Computed values

crystal, symmetry, case, method, result, expt.
ζ-dimanganese nitride (Mn2N), -, -, r²SCAN, isochoric heat capacity C_V at T = 50 K 9.6 J/(mol K); isochoric heat capacity C_V at T = 100 K 30.6 J/(mol K); isochoric heat capacity C_V at T = 200 K 53.4 J/(mol K); isochoric heat capacity C_V at T = 298 K 63.0 J/(mol K); isochoric heat capacity C_V at T = 600 K 71.4 J/(mol K); isochoric heat capacity C_V at T = 1000 K 73.5 J/(mol K), -
potassium metaborate (KBO2), R-3c, -, r²SCAN, isochoric heat capacity C_V at T = 50 K 17.2 J/(mol K); isochoric heat capacity C_V at T = 100 K 36.8 J/(mol K); isochoric heat capacity C_V at T = 200 K 54.4 J/(mol K); isochoric heat capacity C_V at T = 298 K 65.2 J/(mol K); isochoric heat capacity C_V at T = 600 K 84.0 J/(mol K); isochoric heat capacity C_V at T = 1000 K 92.8 J/(mol K), heat capacity 67.04 J/(mol K) (298 K)
Al5As3Se3, Pmm2, -, r²SCAN, S_vib at 50 K 35 J/(mol K); S_vib at 100 K 104 J/(mol K); S_vib at 200 K 227 J/(mol K); S_vib at 298 K 319 J/(mol K); S_vib at 600 K 498 J/(mol K); S_vib at 1000 K 636 J/(mol K), -
C2HgIKN2, Cmcm, -, r2SCAN+rVV10, isochoric heat capacity C_V at T = 50 K 68.6 J/(mol K); isochoric heat capacity C_V at T = 100 K 102.2 J/(mol K); isochoric heat capacity C_V at T = 200 K 134.4 J/(mol K); isochoric heat capacity C_V at T = 298 K 145.6 J/(mol K); isochoric heat capacity C_V at T = 600 K 156.8 J/(mol K); isochoric heat capacity C_V at T = 1000 K 164.5 J/(mol K), -
Nb2WZr, P4/mmm, -, PBEsol+DMFT, Sommerfeld constant 13.784 mJ/(mol K²), -
CMg32Si15, Im-3m, element: C, "r2SCAN, harmonic", r2SCAN ratio of the top to the bottom of the first phonon gap (1 if gapless) 1; r2SCAN ZPE 43.4 meV/atom; vibrational contribution to the entropy at 298 K using the r²SCAN functional 1195 J/(mol K); C phonon band center from r2SCAN 275 cm^-1; mean force constant of C (r2SCAN) 56 N/m; r2SCAN rms vibrational amplitude of C per Cartesian direction at 0 K 0.0741 angstrom, -
K3PaS6U2, C2/m, -, r2SCAN+rVV10, ΔE_hull 17 meV/atom; cohesive energy (E_coh) 5.11 eV atom⁻¹; electronic density of states at the Fermi level N(E_F) 0.40 per eV per atom; unrenormalized Sommerfeld coefficient γ_0 11.3 mJ/(mol K²); mass per unit volume 5.40 g/cm3; ΔE_f with SOC -1.759 eV atom⁻¹, -
lanthanum borate (LaBO3), Pnma, -, "r2SCAN+rVV10, quasi-harmonic to first order, at constant pressure, with the electrons' part, if any", "C_P (r²SCAN, T = 300 K) 85.0 J/(mol K)", -
Pd2PtSr8, C2/m, -, r²SCAN, ΔE_hull 25 meV/atom; cohesive energy (E_coh) 3.01 eV atom⁻¹; electronic density of states at the Fermi level N(E_F) 0.49 per eV per atom; unrenormalized Sommerfeld coefficient γ_0 12.8 mJ/(mol K²); mass per unit volume 4.13 g/cm3; ΔE_f with SOC -0.427 eV atom⁻¹, -
Al2Ru, Fddd, -, GGA-PBEsol, lowest zone-centre optic mode frequency (negative when imaginary) 133.0 cm^-1; linear CTE α_avg (300 K) 8.050 ppm/K; Grüneisen constant γ at 300 K 1.670; constant-pressure heat capacity (Cp) at 300 K 65.04 J/(mol K); S(298.15 K) 65.34 J/(mol K), "heat capacity 62.01 J/(mol K) (orthorhombic TiSi2 type, ceramic, 300 K, laser flash)"
CaGaSi, I41md, -, r²SCAN, ΔE_hull 24 meV/atom; cohesive energy (E_coh) 3.71 eV atom⁻¹; electronic density of states at the Fermi level N(E_F) 0.35 per eV per atom; unrenormalized Sommerfeld coefficient γ_0 2.46 mJ/(mol K²); mass per unit volume 3.61 g/cm3, CaGaSi (phase not stated): Sommerfeld coefficient 3.9 mJ/(mol K²)
MnCN2, R-3m, -, r²SCAN, S_vib at 50 K 3.6 J/(mol K); S_vib at 100 K 16.4 J/(mol K); S_vib at 200 K 46.8 J/(mol K); S_vib at 298 K 72.0 J/(mol K); S_vib at 600 K 125.6 J/(mol K); S_vib at 1000 K 170.4 J/(mol K), -
Ba2GaBiO, P21/m, -, r2SCAN+rVV10, S_vib at 50 K 39.5 J/(mol K); S_vib at 100 K 93.5 J/(mol K); S_vib at 200 K 164.5 J/(mol K); S_vib at 298 K 210.5 J/(mol K); S_vib at 600 K 295.0 J/(mol K); S_vib at 1000 K 358.0 J/(mol K), -
CFTS (Cu2FeSnS4), P-42m, -, r²SCAN, S_vib at 50 K 29.6 J/(mol K); S_vib at 100 K 85.6 J/(mol K); S_vib at 200 K 181.6 J/(mol K); S_vib at 298 K 251.2 J/(mol K); S_vib at 600 K 384.0 J/(mol K); S_vib at 1000 K 484.0 J/(mol K), -
Pd6VZr, P4/mmm, -, r²SCAN, ΔE_hull 6 meV/atom; cohesive energy (E_coh) 4.93 eV atom⁻¹; electronic density of states at the Fermi level N(E_F) 0.28 per eV per atom; unrenormalized Sommerfeld coefficient γ_0 5.20 mJ/(mol K²); mass per unit volume 10.56 g/cm3, -
AgInNi, Cmcm, -, r²SCAN, ΔE_hull 105 meV/atom; cohesive energy (E_coh) 3.35 eV atom⁻¹; electronic density of states at the Fermi level N(E_F) 0.46 per eV per atom; unrenormalized Sommerfeld coefficient γ_0 3.24 mJ/(mol K²); mass per unit volume 9.72 g/cm3, -
Mn4SiV3, R-3m, -, r²SCAN, ΔE_hull 0.0 meV/atom; cohesive energy (E_coh) 4.28 eV atom⁻¹; electronic density of states at the Fermi level N(E_F) 0.23 per eV per atom; unrenormalized Sommerfeld coefficient γ_0 4.40 mJ/(mol K²); mass per unit volume 6.33 g/cm3, -
Hf4N5Sc, R-3m, -, r²SCAN, ΔE_hull 22 meV/atom; cohesive energy (E_coh) 7.32 eV atom⁻¹; electronic density of states at the Fermi level N(E_F) 0.28 per eV per atom; unrenormalized Sommerfeld coefficient γ_0 6.7 mJ/(mol K²); mass per unit volume 11.93 g/cm3; ΔE_f with SOC -1.969 eV atom⁻¹, -
Au5K, P6/mmm, -, "r2SCAN, harmonic", "vibrational contribution to the entropy at 298 K using the r²SCAN functional 286.8 J/(mol K); highest optical phonon frequency at the Gamma point calculated with r2SCAN without LO/TO splitting 169 cm^-1; phonon ω_min (r2SCAN, negative if imaginary, else 0) 0 cm^-1; r2SCAN-calculated lowest optical vibrational frequency at Γ (minus sign for imaginary modes) 61 cm^-1; average phonon frequency (r2SCAN) 94 cm^-1; r2SCAN ZPE 17.4 meV/atom", -
Nb3S8W, R-3m, -, PBEsol+DMFT, Sommerfeld constant 22.62 mJ/(mol K²), -
γ-copper iodide (CuI), F-43m, -, DFT-LDA, linear CTE α_avg (300 K) 11.51 ppm/K; Grüneisen constant γ at 300 K 1.229; constant-pressure heat capacity (Cp) at 300 K 49.00 J/(mol K); S(298.15 K) 86.10 J/(mol K), "linear thermal expansion coefficient 19.2 10⁻⁶/K, heat capacity 52.6 J/(mol K) (sphalerite), standard entropy 96.6 J/(mol K) (zincblende)"
CoNi6Ga, P4/mmm, -, PBEsol+DMFT, Sommerfeld constant 122.16 mJ/(mol K²), -
Ir2Si, Pnma, -, r²SCAN, isochoric heat capacity C_V at T = 50 K 19.2 J/(mol K); isochoric heat capacity C_V at T = 100 K 42.3 J/(mol K); isochoric heat capacity C_V at T = 200 K 61.8 J/(mol K); isochoric heat capacity C_V at T = 298 K 68.4 J/(mol K); isochoric heat capacity C_V at T = 600 K 73.2 J/(mol K); isochoric heat capacity C_V at T = 1000 K 74.1 J/(mol K), -
F7KNi2Rb2, I4/mmm, -, r2SCAN+U, isochoric heat capacity C_V at T = 50 K 64 J/(mol K); isochoric heat capacity C_V at T = 100 K 156 J/(mol K); isochoric heat capacity C_V at T = 200 K 240 J/(mol K); isochoric heat capacity C_V at T = 298 K 269 J/(mol K); isochoric heat capacity C_V at T = 600 K 290 J/(mol K); isochoric heat capacity C_V at T = 1000 K 296 J/(mol K), -
Au2GeSb, Pmmn, -, r²SCAN, ΔE_hull 112 meV/atom; cohesive energy (E_coh) 3.24 eV atom⁻¹; electronic density of states at the Fermi level N(E_F) 0.40 per eV per atom; unrenormalized Sommerfeld coefficient γ_0 3.80 mJ/(mol K²); mass per unit volume 11.25 g/cm3; ΔE_f with SOC 0.068 eV atom⁻¹, -
Ga2La3Mg, P4/mmm, -, r²SCAN, ΔE_hull 71 meV/atom; cohesive energy (E_coh) 3.65 eV atom⁻¹; electronic density of states at the Fermi level N(E_F) 0.63 per eV per atom; unrenormalized Sommerfeld coefficient γ_0 8.94 mJ/(mol K²); mass per unit volume 5.65 g/cm3, -
CuLuSb2, P4/nmm, -, r²SCAN, ΔE_hull 37 meV/atom; cohesive energy (E_coh) 3.90 eV atom⁻¹; electronic density of states at the Fermi level N(E_F) 0.28 per eV per atom; unrenormalized Sommerfeld coefficient γ_0 2.68 mJ/(mol K²); mass per unit volume 9.10 g/cm3; ΔE_f with SOC -0.566 eV atom⁻¹, -
MnPt2Sn4, R-3m, -, r²SCAN, ΔE_hull 3 meV/atom; cohesive energy (E_coh) 4.37 eV atom⁻¹; electronic density of states at the Fermi level N(E_F) 0.23 per eV per atom; unrenormalized Sommerfeld coefficient γ_0 3.85 mJ/(mol K²); mass per unit volume 10.09 g/cm3; ΔE_f with SOC -0.406 eV atom⁻¹, -
Po, Pm-3m, -, r2SCAN+rVV10, ΔE_hull 24 meV/atom; cohesive energy (E_coh) 2.44 eV atom⁻¹; electronic density of states at the Fermi level N(E_F) 0.56 per eV per atom; unrenormalized Sommerfeld coefficient γ_0 1.31 mJ/(mol K²); mass per unit volume 9.51 g/cm3; ΔE_f with SOC -0.003 eV atom⁻¹, "cohesive energy 1.49 eV per atom (0 K), density 9.32 g/cm³ (α (cubic))"
Be2Ni3Y, P6/mmm, -, r²SCAN, ΔE_hull 0.0 meV/atom; cohesive energy (E_coh) 4.73 eV atom⁻¹; electronic density of states at the Fermi level N(E_F) 0.44 per eV per atom; unrenormalized Sommerfeld coefficient γ_0 6.18 mJ/(mol K²); mass per unit volume 6.44 g/cm3, -
CaAl2Te4, P4/nbm, -, r2SCAN+rVV10, S_vib at 50 K 46.2 J/(mol K); S_vib at 100 K 114.1 J/(mol K); S_vib at 200 K 210.0 J/(mol K); S_vib at 298 K 273.7 J/(mol K); S_vib at 600 K 391.3 J/(mol K); S_vib at 1000 K 479.5 J/(mol K), -
Ag2CuF6, P21/c, -, r²SCAN, S_vib at 50 K 27.0 J/(mol K); S_vib at 100 K 82.8 J/(mol K); S_vib at 200 K 184.5 J/(mol K); S_vib at 298 K 259.2 J/(mol K); S_vib at 600 K 405.9 J/(mol K); S_vib at 1000 K 518.4 J/(mol K), -